Laboratory data

Q: What unit cell volume has been measured for DyCrO3 (Pnma, 20 atoms per cell, diffraction)?
A: 219.4 Å³.

Q: What unit cell volume has been measured for NiCO3 (calcite type, R-3c, hexagonal axes, Z = 6, 299 K, X-ray diffraction)?
A: 269.5 Å³.